Computed values

formula; space group; case; method; result; experiment
KRhF6; R-3; -; r²SCAN; energy of formation -2.06 eV/atom; -
TaW3; Immm; -; PBEsol + SOC; highest phonon energy 27 meV; -
RbLiSnCl4; P2_1/m; -; r2SCAN+rVV10; "electron mass (along b) 1.2 m_e; electron mass (at 7° from [101]) 3.5 m_e; electron mass (at 11° from [10−1]) 3.8 m_e"; -
Ba2ZnS3; Pnma; -; HSE; calculated band gap 2.91 eV; band gap = 3.18 eV (powder, optical absorption spectrum)
Zn2Re2O9; C2/m; (011) surface; r²SCAN; surface ionization energy 7.24 eV; -
Sc3Hf3Hg2PbB8N; P3m1; -; r²SCAN; "density 9.68 g/cm³; cohesive energy 5.87 eV/atom; states at Fermi level 0.21 per eV per atom"; -
Ru4NiAl3; P4/mmm; -; GGA-PBEsol; volume 12.9 Å³/atom; -
FeCo; Pmma; -; EV93; "density of states within about 0.4 eV of the Fermi level 1.471 states/eV per atom; spin polarisation near the Fermi level -26.56 %; largest spin moment on one atom 2.401 μB"; Fe0.5Co0.5 (B2, Pm-3m): ordered moment = 3 μB (for Fe, ordered alloy, approximate value, polarised neutron diffraction)
half-Heusler LiZnN; -; -; r²SCAN; "electrons per atom (filled shells, Zn 3d) 10; band centre from the valence band top (filled shells, Zn 3d) -6.34 eV; electrons per atom (filled shells, N 2p) 4.9; band centre from the valence band top (filled shells, N 2p) -2.84 eV"; -
In2TeS2; I4_1md; -; r2SCAN+rVV10; calculated band gap 2.01 eV; -
Co3Pt; Pmmm; -; r²SCAN; "resistivity times mean free path along worst axis 10.5 ×10⁻¹⁶ Ω m²; spin polarisation of current 44 %"; -
Sr3In2Sn3; Cmcm; -; r²SCAN; "field gradient Vzz (In) -3.25 ×10²¹ V/m²; field gradient's asymmetry (In) 0.82; quadrupole coupling size (In) 60.6 MHz; highest NQR line (In) 9.53 MHz"; -
Zn5STe4; I-4; -; r²SCAN; "lowest optical phonon at the zone centre (negative if imaginary) 67.27 cm⁻¹; mean electronic relative permittivity 7.477; long-wavelength refractive index (mean over directions) 2.734"; -
Li2CrVO4; P2/m; -; HSE; "sizes of the largest moments within atomic spheres (Cr) 2.44 μB; sizes of the largest moments within atomic spheres (V) 1.51 μB"; -
Ba3OS2; P-3m1; -; r2SCAN+rVV10; mean electron mass 0.47 m_e; -
Cs3WH8; I-42m; -; HSE; calculated least direct gap 2.54 eV; -